DFT results

At the PBEsol, from the optical spectrum level, SrMg₃Hg (P4/nmm, tetragonal) (wavelength: 300, thickness: 10) shows a Drude plasma frequency of 4.75 eV.
In the lab, Al0.5Ga0.5N (alloy, P63mc) shows an electronic permittivity of 4.4 (film, in the basal plane, infrared ellipsometry). At the PBEsol level, CuAu-ordered GaAlN₂ shows a wavenumber of the lowest-lying optical phonon at the Brillouin zone centre (negative if imaginary) of 251.5 cm⁻¹, an average high-frequency dielectric constant of 5.186, an average lattice thermal conductivity at 300 K of 132.2 W/m-K, a lattice thermal conductivity perpendicular to the c axis at 300 K of 144.9 W/m-K, an average κ_L at 300 K (isotopically pure) of 140.9 W/m-K and a long-wavelength index of refraction (isotropic average) of 2.277.
At the r2SCAN level, BaPt(CN)4 (Immm) shows a heat of formation of -0.24 eV per atom.
At the PBE+D3(BJ) level, a nanosheet of TiSSe (P3m1, trigonal) (number of layers: 1) shows a cleaving energy of 0.53 J/m^2.